CdAl2S4 (I-4, Z = 2, diffraction) by measurement -> cell volume V 311.5 Å³, or 22.25 Å³ per atom
P3Pd7 (R3, hexagonal axes, Z = 6, diffraction) by measurement -> cell volume V 876.3 Å³, or 14.60 Å³ per atom
K3Fe5P6O24 (C2/c, Z = 4, 293 K, diffraction) by measurement -> cell volume V 2136 Å³, or 14.05 Å³ per atom
Ba5Gd8Co4O21 (I4/m, Z = 2, 298 K, diffraction) by measurement -> cell volume V 1114 Å³, or 14.65 Å³ per atom
Sc2V3Si4 (P41212, Z = 4) by measurement -> cell volume V 541.6 Å³, or 15.05 Å³ per atom
LiTaO3 (R3c, hexagonal axes, Z = 6, powder XRD) by measurement -> cell volume V 316.6 Å³, or 10.55 Å³ per atom
KCeS2 (α-NaFeO2 type, R-3m, hexagonal axes, Z = 3, X-ray diffraction) by measurement -> cell volume V 336.7 Å³, or 28.06 Å³ per atom
CsEr2Cu3S5 (Cmcm, Z = 4, diffraction) by measurement -> cell volume V 928.7 Å³, or 21.11 Å³ per atom
K5As2Au (P63/mmc, Z = 2, single crystal, single-crystal X-ray diffraction) by measurement -> cell volume V 546.4 Å³, or 34.15 Å³ per atom
Sr2P2O7 (Pnma, Z = 4, diffraction) by measurement -> cell volume V 631 Å³, or 14.34 Å³ per atom
Rb2CuCl4 (Cmce, Z = 4, diffraction) by measurement -> cell volume V 803.5 Å³, or 28.70 Å³ per atom
ScNi4Au (MgSnCu4 type, F-43m, Z = 4, X-ray powder diffraction) by measurement -> cell volume V 318.3 Å³, or 13.26 Å³ per atom